Simulation summary

With r2SCAN meta-GGA, we obtain for ordered Ge₀.₄₃₇₅Si₀.₅₆₂₅ (P1, no. 1) a shortest Si–Si distance of 2.35 Å and a shortest Ge–Si distance of 2.39 Å.
With r²SCAN with spin–orbit coupling, we obtain for ordered W₀.₅Mo₀.₅Se₂ (P-6m2, no. 187) (remark: The undoped crystal's own electrons and holes change the coefficient by 10 μV/K or more up to 10¹⁸ per cm³ at 900 K, and the second set's often at heavier doping and lower temperature too. Those values hang on the gap, and on giving electrons and holes the same relaxation time. r2SCAN usually makes a gap too narrow. HSE06 gives these bands a gap of 1.30 eV) an intrinsic thermopower at 600 K with a scattering rate proportional to the density of states of 231 uV/K and an intrinsic thermopower at 900 K with a scattering rate proportional to the density of states of 240 uV/K.
With r²SCAN with spin–orbit coupling, we obtain for holes in AsSe2 (C2) a Seebeck coefficient at 300 K and a carrier concentration of 1e+18 cm⁻³ of 527 uV/K, a Seebeck coefficient at 300 K and a carrier concentration of 1e+19 cm⁻³ of 331 uV/K, a Seebeck coefficient at 300 K and a carrier concentration of 1e+20 cm⁻³ of 147 uV/K and a Seebeck coefficient at 300 K and a carrier concentration of 1e+21 cm⁻³ of 45 uV/K.
Calculations on the (010) surface plane of Bi₂IrO₆ (Pc, no. 7) (O termination above O and O) with r2SCAN meta-GGA yield a site-projected magnetic moment of the outermost Ir atoms of 0.49 μB.
With r2SCAN meta-GGA, we obtain for Nb₃Mo₂Pd (P4/mmm, no. 123) a maximum ρλ over the transport axes of 11.9 ×10⁻¹⁶ Ω m².
With r²SCAN shifted to the HSE06 gap, we obtain for Li₃CaP₂ (Immm, no. 71) a real part of the refractive index for E ∥ a at 589 nm of 2.93, a RI at 589 nm (along b) of 3.33 and a refractive index along the c axis at 589 nm of 3.23.
Measurements on Cu2GeS3 (Cc) find a band gap of 1.59 eV (exciton photoluminescence). Calculations on monoclinic Cu₂GeS₃ with revPBE yield a calculated direct gap Eg^dir of 0.12 eV.
Calculations on InWO₄ (Cmmm, no. 65) (T = 600 K) with r²SCAN+U yield a grain-interior phonon thermal conductivity parallel to a at 100 nm grain size of 7.5 W m-1 K-1, a lattice thermal conductivity along the b axis within a single 100 nm grain of 5.6 W m-1 K-1 and a lattice thermal conductivity κL of an individual 100 nm crystallite along the c axis of 13 W m-1 K-1.
Calculations on YCu₂O₄ (C2/c, no. 15) with r2SCAN meta-GGA yield an avg. on-site spring constant k of Y of 199 N/m, an avg. on-site spring constant k of Cu of 318 N/m and an avg. on-site spring constant k of O of 202 N/m.
With r2SCAN meta-GGA, we obtain for Y₂NiRu (Amm2, no. 38) an electric field gradient Vzz at Ni of -1.53 ×10²¹ V/m², a (Vxx − Vyy)/Vzz at the Ni site of 0.08, a size of the Ni NMR quadrupolar coupling CQ of 6.01 MHz, a highest ν_NQR(Ni) of 3.01 MHz, an electric field gradient Vzz at Ru of -3.62 ×10²¹ V/m² and a (Vxx − Vyy)/Vzz at the Ru site of 0.80.
With r²SCAN+rVV10, we obtain for CrTeSe (C2/m, no. 12) an absolute value of the spin moment μS at the Cr site (SOC included) of 2.77 μB, an absolute value of the spin moment μS at the Te site (SOC included) of 0.21 μB, an absolute value of the spin moment μS at the Se site (SOC included) of 0.17 μB and a total ms (with SOC) of 2.47 μB per formula unit.
With r²SCAN+U, we obtain for FeIF3 (P21/c) a m* of holes at 5° from the c-axis of 1.4 m0, an effective mass of holes in the b direction of 2.3 m0 and an effective mass of holes at 5° to the bc-plane normal of 8.1 m0.